{"formula": "UMgKBr6", "sg": "P-31c", "xc": "r²SCAN+U", "volume per atom [Å³ per atom]": 36}
{"formula": "Ga2Zn5Mg3", "sg": "C2/c", "xc": "r²SCAN", "volume per atom [Å³ per atom]": 17}
{"formula": "NiZr2As4", "sg": "P-4m2", "xc": "HSE12s+SOC", "volume per atom [Å³ per atom]": 18}
{"formula": "BiRbClF3", "sg": "C2/m", "xc": "r²SCAN", "volume per atom [Å³ per atom]": 24}
{"formula": "Ca3Ni3Ga8", "sg": "Immm", "xc": "r²SCAN", "volume per atom [Å³ per atom]": 17}
{"formula": "InCdAgS3", "sg": "Cm", "xc": "r²SCAN+rVV10", "volume per atom [Å³ per atom]": 25}
{"formula": "Ga2Ti2N", "sg": "C2/m", "xc": "r²SCAN", "volume per atom [Å³ per atom]": 13}
{"formula": "NiMn2O4", "sg": "Imma", "xc": "r²SCAN+U", "volume per atom [Å³ per atom]": 11, "lab value": "NiMn2O4 (Fd-3m): volume 10.77 Å³/atom (diffraction)"}
{"formula": "Sn2GeSeTe2", "sg": "P3m1", "xc": "r²SCAN", "volume per atom [Å³ per atom]": 30}
{"formula": "PtYGe2", "sg": "Immm", "xc": "r²SCAN", "volume per atom [Å³ per atom]": 19}
{"formula": "SrPd5Ga2", "sg": "Immm", "xc": "r²SCAN", "volume per atom [Å³ per atom]": 18}
{"formula": "B2 AlSc", "sg": "Pm-3m", "xc": "HSE", "volume per atom [Å³ per atom]": 19}
{"formula": "Cu2CaO3", "sg": "Pmmn", "xc": "r²SCAN", "volume per atom [Å³ per atom]": 12}
{"formula": "ThSrCl6", "sg": "R-3", "xc": "r²SCAN", "volume per atom [Å³ per atom]": 33}
{"formula": "PtNi14Sc6Si7", "sg": "R3m", "xc": "r²SCAN", "volume per atom [Å³ per atom]": 13}
{"formula": "SnInAgSe4", "sg": "I-4", "xc": "r²SCAN+rVV10", "volume per atom [Å³ per atom]": 28}
{"formula": "Pt2RhMo3", "sg": "P4/mmm", "xc": "PET-OMat-S (machine-learned potential)", "volume per atom [Å³ per atom]": 15}
{"formula": "Rh5Ti3", "sg": "P4/mmm", "xc": "BEEF-vdW", "volume per atom [Å³ per atom]": 15, "lab value": "Rh5Ti3 (Pbam): volume 14.24 Å³/atom (diffraction)"}
{"formula": "PuScCsBr6", "sg": "P312", "xc": "r²SCAN+U", "volume per atom [Å³ per atom]": 42}
{"formula": "antiperovskite SnCa3O", "case": "(110) plane strained biaxially by +1.5%", "xc": "PET-OMat-S+D3(BJ) (machine-learned potential)", "volume per atom [Å³ per atom]": 22, "lab value": "unstrained SnCa3O (Pm-3m): volume 22.59 Å³/atom (diffraction)"}
{"formula": "PbScO5As", "sg": "C2/c", "xc": "r²SCAN", "volume per atom [Å³ per atom]": 14}
{"formula": "lithium iodide", "sg": "P-3m1", "xc": "rev-vdW-DF2", "volume per atom [Å³ per atom]": 33, "lab value": "LiI (Fm-3m): volume 27.00 Å³/atom (diffraction)"}
{"formula": "PtPb2LiO6", "sg": "P21/c", "xc": "r²SCAN", "volume per atom [Å³ per atom]": 12}
{"formula": "Mo2Ba4LiN7", "sg": "P2/c", "xc": "r²SCAN", "volume per atom [Å³ per atom]": 18, "lab value": "volume 18.27 Å³/atom (diffraction)"}
{"formula": "Zn3AgMn", "sg": "Cmcm", "xc": "r²SCAN", "volume per atom [Å³ per atom]": 15}
{"formula": "PtCa5", "sg": "Pnma", "xc": "r²SCAN", "volume per atom [Å³ per atom]": 35}
{"formula": "ZnHg2S3", "sg": "Cc", "xc": "r²SCAN+rVV10", "volume per atom [Å³ per atom]": 23}
{"formula": "Gd3Cu2CmO8", "sg": "P4mm", "xc": "r²SCAN", "volume per atom [Å³ per atom]": 13}
{"formula": "scheelite-type samarium(III) arsenate", "case": "(001) plane strained biaxially by -0.8%", "xc": "r²SCAN", "volume per atom [Å³ per atom]": 12}
{"formula": "LiPdZr4", "sg": "P4/mmm", "xc": "PET-OMat-S (machine-learned potential)", "volume per atom [Å³ per atom]": 21}
{"formula": "C2H3AuClN", "sg": "P21/m", "case": "at 2 gigapascals", "xc": "r²SCAN+D3(BJ)", "volume per atom [Å³ per atom]": 12}
{"formula": "Pb4Te2BrCl3", "sg": "Cm", "xc": "r²SCAN+rVV10", "volume per atom [Å³ per atom]": 33}